| compound | space group | system | functional | remark | result | measured |
|---|---|---|---|---|---|---|
| LiCoCl3 | P2_1/m, No. 11 | - | r2SCAN+U+rVV10 | - | hole effective mass at 4 degrees from the crystallographic c direction 2.1 m0; m*_h,b 3.2 m0; hole effective mass at 4° from the a* axis 9.1 m0 | - |
| YAuSn2S4 | P2/m, No. 10 | - | HSE06 | doubtful: it includes the strain energy of another functional's geometry | E_form -0.74 eV/atom | - |
| TiCu4Al3 | I4/mmm, No. 139 | - | HSE06 | doubtful: it relaxed to a cell whose proportions differ from the given one's by over 8% | D(E) averaged from about 0.2 eV below to about 0.2 eV above E_F 0.267 states/eV per atom | - |
| CdI2-type HfSe2 | - | under +3.6% shear between [1-100] and [11-20] | rev-vdW-DF2 | without LO-TO splitting | highest-frequency Γ mode without LO–TO splitting 215 cm-1 | - |
| Ti3WN6 | C2/m, No. 12 | - | r²SCAN | - | V/N 13.8 A^3/atom | - |
| Cu2GaAlO4 | P-3m1 | holes | r2SCAN+SOC | - | thermoelectric power at 300 K and a carrier density of 1e+18 cm⁻³ 852 μV/K; thermoelectric power at 300 K and a carrier density of 1e+19 cm⁻³ 654 μV/K; thermoelectric power at 300 K and a carrier density of 1e+20 cm⁻³ 455 μV/K; thermoelectric power at 300 K and a carrier density of 1e+21 cm⁻³ 253 μV/K | - |
| ZnMnP2O7 | P2_1/c, No. 14 | - | r2SCAN+U | - | zinc phonon band centre 176 cm-1; manganese phonon band centre 189 cm-1; phosphorus phonon band centre 644 cm-1; oxygen phonon band centre 519 cm-1 | - |
| Y4GaSnO | Cmcm | 119Sn Mössbauer spectrum | r²SCAN | - | Sn isomer shift relative to CaSnO3 or SnO2 1.73 mm/s; quadrupolar splitting for Sn -0.41 mm/s; principal component of the electric field gradient at the tin site 4.41 ×10²¹ V/m²; Sn quadrupolar asymmetry parameter η_Q 0.84 | - |
| Y3NiCu2Al3 | P-62m | - | MACE-MPA-0 (machine-learned potential) | - | compression modulus 77 GPa | - |
| AgInGa | Ima2, No. 46 | - | HSE06 | doubtful: it includes the strain energy of another functional's geometry | E_form 0.03 eV/atom | - |
| CuGaGeTe4 | I-4, No. 82 | 600 K | r2SCAN+rVV10 | - | a-axis lattice thermal conductivity of a single 100 nm grain 1.7 W m⁻¹ K⁻¹; phonon thermal conductivity in the b direction inside one 100 nm grain 1.7 W m⁻¹ K⁻¹; intragranular κ_lat along the c axis (grain size 100 nm) 1.5 W m⁻¹ K⁻¹ | - |
| MnTe | P6_3/mmc, No. 194 | - | LDA | - | D(E) averaged from about 0.2 eV below to about 0.2 eV above E_F 0.727 states/eV per atom; mean carrier speed at the Fermi energy 2.448 10⁵ m/s; largest atomic spin magnetic moment 3.426 μ_B | ordered moment = 4.62 μB (for Mn, at 2 K, by neutron diffraction, on a single crystal) |
| C14H12Cl6Si2 | P-1, No. 2 | under biaxial strain of +1.5% in the (001) plane | r2SCAN+D3(BJ) | - | V/N 13.4 A^3/atom | unstrained C14H12Cl6Si2 (P-1): volume = 13.78 Å³/atom (293 K, diffraction) |
| Ag5Te4 | I4/m, No. 87 | - | r²SCAN | - | unscreened free-carrier plasma energy ħω_p 3.58 eV; lowest bare plasma energy over all polarisations 3.41 eV; position of the lowest plasmon resonance 1.65 eV; transparency window width above the plasmon energy 0.00 eV; total solar absorptance of an opaque surface 50 %; visible light transmission (VLT) through a 10 nm film 40 % | - |
| Ba3NiSn4 | Pmmn, No. 59 | Mössbauer hyperfine parameters of 119Sn | r²SCAN | - | average isomer shift relative to CaSnO3 or SnO2 2.14 mm/s | - |
| Zn2SbTi3O8 | R-3m | on the lattice of Zn2SbNi3O8 | HSE06 | - | D(E) averaged from about 0.4 eV below to about 0.4 eV above E_F 0.286 states/eV per atom | - |
| FeScIrO6 | P-31c, No. 163 | - | r2SCAN+U | - | electron density-of-states effective mass 1.2 m0; N_c at 300 K 3.2e+19 cm⁻³; energy offset of the next same-spin conduction band 0.33 eV; energy of the opposite-spin conduction band minimum above the CBM 1.45 eV; effective mass (holes) 2.7 m0; m_dh* 5.4 m0 | - |
| Ag4SrAs2 | R-3m, No. 166 | - | MN15-L | - | D(E) averaged from about 0.2 eV below to about 0.2 eV above E_F 0.103 states/eV per atom | - |
| CuAlTe2 | I-42d | V on Cu's site | r2SCAN+rVV10 with HSE06 band edges | - | 0–0 transition energy for hole capture starting from charge state 0 1.23 eV; structural relaxation energy after a defect of charge 0 captures a hole 0.12 eV; emission peak energy for radiative hole capture in charge state 0 1.12 eV; FWHM at 300 K of the luminescence from hole capture by a centre of charge 0 0.18 eV | - |
| EuV2O2F8 | P-1, No. 2 | - | r2SCAN+rVV10 | - | principal component of the electric field gradient at the vanadium site -0.89 ×10²¹ V/m²; V quadrupolar asymmetry parameter η_Q 0.93; V quadrupolar coupling constant C_Q (absolute value) 1.12 MHz; highest nuclear quadrupole resonance frequency of vanadium 0.218 MHz; principal component of the electric field gradient at the oxygen site -1.47 ×10²¹ V/m²; O quadrupolar asymmetry parameter η_Q 0.22 | - |
| GdCuTeS | P2_1/c, No. 14 | - | r²SCAN | - | E_above_hull 8 meV per atom; cohesive energy 4.64 eV/atom; density 7.17 g/cm^3; E_form (SOC) -1.346 eV/atom | - |
| AsP3 | Pm, No. 6 | - | r²SCAN | - | r²SCAN bandgap excluding SOC 0.07 eV | - |
| C14H11O4Rb | C2/c | - | r2SCAN+rVV10 | - | E_above_hull 145 meV per atom; cohesive energy 5.25 eV/atom; density 1.76 g/cm^3 | - |
| amorphous Si67B19Al8Ca6 oxynitride with 55% N | - | - | r2SCAN+rVV10 | a learned potential made the glass | longitudinal sound speed c_L 8.25 km s⁻¹; transverse sound velocity 4.71 km s⁻¹ | - |